Calculated properties

crystal	space group	system	method	result	experimental value
Sr2CoNbO6	Fm-3m	-	r2SCAN+U, harmonic, at constant volume	harmonic lattice specific heat at T = 298 K at the r²SCAN+U level 193 J/(mol K)	-
Cs3In2Br9	P63/mmc	-	r2SCAN+rVV10	S_vib(50 K) 172 J/(mol K); S_vib(100 K) 353 J/(mol K); S_vib(200 K) 573 J/(mol K); S_vib(298 K) 708 J/(mol K); S_vib(600 K) 949 J/(mol K); S_vib(1000 K) 1127 J/(mol K)	-
Hf4Ni3Ir	Pm, no. 6	-	DFT-r2SCAN	energy above hull (E_hull) 14 meV/atom; cohesive energy 6.44 eV/atom; D(EF) 0.63 per eV per atom; bare linear specific-heat coefficient γb 11.92 mJ/(mol K²); D_calc 13.51 g cm⁻³; SOC-corrected formation energy -0.634 eV/atom	-
rock-salt potassium fluoride (KF)	-	-	DFT-r2SCAN	heat capacity at constant volume (50 K) 13.0 J/(mol K); heat capacity at constant volume (100 K) 31.6 J/(mol K); heat capacity at constant volume (200 K) 44.0 J/(mol K); heat capacity at constant volume (298 K) 47.0 J/(mol K); heat capacity at constant volume (600 K) 49.2 J/(mol K); heat capacity at constant volume (1000 K) 49.6 J/(mol K)	heat capacity = 11.73 cal/(mol K) (298 K)
La3Sc2S7	C2/m, no. 12	-	DFT-r2SCAN	energy above hull (E_hull) 39 meV/atom; cohesive energy 5.75 eV/atom; D(EF) 0.14 per eV per atom; bare linear specific-heat coefficient γb 3.8 mJ/(mol K²); D_calc 4.31 g cm⁻³	-
SiC	I212121	-	DFT-r2SCAN	lowest zone-center optical phonon frequency (negative if imaginary) 251.7 cm-1; orientation-averaged linear thermal expansion coefficient αL(300 K) 2.623 10⁻⁶/K; Grüneisen parameter at 300 K 0.644; Cp (300 K) 30.54 J/(mol K); entropy (298.15 K) 21.78 J/(mol K)	SiC (hexagonal, P63mc): linear thermal expansion coefficient = 4.7 10⁻⁶/K (mean value, temperature range unclear), heat capacity = 26.7 J/(mol K) (298 K); SiC (phase not stated): Grüneisen parameter = 0.76 (high-temperature value, thermal expansion), standard entropy = 16.61 J/(mol K) (298.15 K)
Cu2Al3 with Fe on 3 of 8 Cu sites	-	-	DFT-r2SCAN	reaction volume change ΔV/V0 (elements → compound) 1.39 %; formation energy relative to the pure elements -0.2320 eV/atom; E_hull (compound itself excluded from the hull) -0.0203 eV/atom	-
ZrTi2AgN	P4/mmm	-	PBEsol+DMFT	γ 15.385 mJ/(mol K²)	-
Na2ScRuO6	P4/mmm, no. 123	P4/mmm order with 33% unlike pairs	PBEsol+DMFT	γ 35.38 mJ/(mol K²)	-
Ta2Ni3S8	Pbam	-	DFT-r2SCAN	heat capacity at constant volume (50 K) 48 J/(mol K); heat capacity at constant volume (100 K) 133 J/(mol K); heat capacity at constant volume (200 K) 242 J/(mol K); heat capacity at constant volume (298 K) 282 J/(mol K); heat capacity at constant volume (600 K) 313 J/(mol K); heat capacity at constant volume (1000 K) 320 J/(mol K)	-
AgNiGaAl	P4mm, no. 99	-	PBEsol+DMFT	γ 2.636 mJ/(mol K²)	-
ReO2 (rhenium dioxide)	Pbcn, no. 60	-	DFT-r2SCAN	heat capacity at constant volume (50 K) 4.5 J/(mol K); heat capacity at constant volume (100 K) 17.1 J/(mol K); heat capacity at constant volume (200 K) 38.7 J/(mol K); heat capacity at constant volume (298 K) 52.2 J/(mol K); heat capacity at constant volume (600 K) 67.5 J/(mol K); heat capacity at constant volume (1000 K) 72.0 J/(mol K)	ReO2 (phase not stated): heat capacity = 13.527 cal/(mol K) (298 K)
Ni7Al(100) slab	I4/mmm, no. 139	3.5 Å film	PBEsol+DMFT	γ 262.16 mJ/(mol K²)	-
La9In3C2	P-3m1, no. 164	-	DFT-r2SCAN	energy above hull (E_hull) 0.0 meV/atom; cohesive energy 4.61 eV/atom; D(EF) 0.53 per eV per atom; bare linear specific-heat coefficient γb 17.5 mJ/(mol K²); D_calc 6.38 g cm⁻³	-
CaMg2NBi	P4/mmm	-	DFT-r2SCAN	orientation-averaged linear thermal expansion coefficient αL(300 K) 14.69 10⁻⁶/K; Grüneisen parameter at 300 K 1.635; Cp (300 K) 113.90 J/(mol K); entropy (298.15 K) 143.40 J/(mol K)	-
Sr2AuGe	P21/m, no. 11	-	DFT-r2SCAN	energy above hull (E_hull) 58 meV/atom; cohesive energy 3.44 eV/atom; D(EF) 0.54 per eV per atom; bare linear specific-heat coefficient γb 5.12 mJ/(mol K²); D_calc 6.26 g cm⁻³; SOC-corrected formation energy -0.719 eV/atom	-
Cr2Fe	Cmcm, no. 63	-	PBEsol+DMFT	γ 24.567 mJ/(mol K²)	-
LuScTiCo3	C2/m	-	PBEsol+DMFT	γ 20.118 mJ/(mol K²)	-
Ba2Ag5Zn4	C2/m, no. 12	-	DFT-r2SCAN	energy above hull (E_hull) 79 meV/atom; cohesive energy 2.37 eV/atom; D(EF) 0.39 per eV per atom; bare linear specific-heat coefficient γb 10.2 mJ/(mol K²); D_calc 6.92 g cm⁻³	-
K2Pb2Ge2O7	P-3, no. 147	-	r2SCAN, harmonic, at constant volume	r2SCAN harmonic phonon heat capacity at 298 K 261 J/(mol K)	-
Ag3Ga2Al4	P-1, no. 2	-	DFT-r2SCAN	energy above hull (E_hull) 82 meV/atom; cohesive energy 3.13 eV/atom; D(EF) 0.31 per eV per atom; bare linear specific-heat coefficient γb 6.57 mJ/(mol K²); D_calc 6.34 g cm⁻³	-
Ni2Ga2Al	P-3m1	+0.5% biaxial strain in the (0001) plane	PBEsol+DMFT	γ 3.640 mJ/(mol K²)	-
VPd5	Cmmm, no. 65	-1.6% biaxial strain in the (100) plane	PBEsol+DMFT	γ 30.660 mJ/(mol K²)	-
Y2MgPt2	Immm, no. 71	-	DFT-r2SCAN	energy above hull (E_hull) 60 meV/atom; cohesive energy 5.35 eV/atom; D(EF) 0.61 per eV per atom; bare linear specific-heat coefficient γb 7.20 mJ/(mol K²); D_calc 9.14 g cm⁻³; SOC-corrected formation energy -1.075 eV/atom	-
HoCo2B2	I4/mmm, no. 139	-	DFT-r2SCAN	energy above hull (E_hull) 0.0 meV/atom; D(EF) 0.29 per eV per atom; bare linear specific-heat coefficient γb 3.35 mJ/(mol K²); D_calc 8.79 g cm⁻³	-
CsTiF4	P4/nmm, no. 129	-	r2SCAN+U	heat capacity at constant volume (50 K) 43.2 J/(mol K); heat capacity at constant volume (100 K) 79.2 J/(mol K); heat capacity at constant volume (200 K) 114.6 J/(mol K); heat capacity at constant volume (298 K) 130.2 J/(mol K); heat capacity at constant volume (600 K) 144.0 J/(mol K); heat capacity at constant volume (1000 K) 147.6 J/(mol K)	-
Lu3TlC	Pm-3m, no. 221	-	DFT-PBEsol	lowest zone-center optical phonon frequency (negative if imaginary) 78.11 cm-1; orientation-averaged linear thermal expansion coefficient αL(300 K) 8.537 10⁻⁶/K; Grüneisen parameter at 300 K 1.316; Cp (300 K) 116.00 J/(mol K); entropy (298.15 K) 194.40 J/(mol K)	-
W3VSe8	P-6m2, no. 187	-	PBEsol+DMFT	γ 14.74 mJ/(mol K²)	-
tetragonal scheelite bismuth vanadate (BiVO4)	I41/a, no. 88	-	DFT-PBEsol	lowest zone-center optical phonon frequency (negative if imaginary) 73.28 cm-1; orientation-averaged linear thermal expansion coefficient αL(300 K) 11.04 10⁻⁶/K; Grüneisen parameter at 300 K 1.782; Cp (300 K) 118.32 J/(mol K); entropy (298.15 K) 136.20 J/(mol K)	BiVO4 (monoclinic, C2/c): linear thermal expansion coefficient = 4.664 10⁻⁶/K (ceramic, 298 to 508 K, dilatometry)
Li10Lu10O19	C2	-	r2SCAN, harmonic	high-to-low edge ratio of the lowest-lying vibrational band gap at the r2SCAN level (1 if no gap opens) 1; zero-point energy EZP from r2SCAN phonons 55.0 meV/atom; harmonic vibrational entropy at 298 K from r2SCAN 901 J/(mol K)	-
LaMg2Ni9	R-3m, no. 166	-	r2SCAN, quasi-harmonic to first order, at constant pressure, with the electrons' part, if any	constant-pressure heat capacity Cp at 300 K computed with the r2SCAN functional 290 J/(mol K)	-
NiAu2ScO6	C2/c, no. 15	-	r2SCAN+U	energy above hull (E_hull) 161 meV/atom; D(EF) 0.29 per eV per atom; bare linear specific-heat coefficient γb 6.7 mJ/(mol K²); D_calc 7.93 g cm⁻³; SOC-corrected formation energy -1.226 eV/atom	-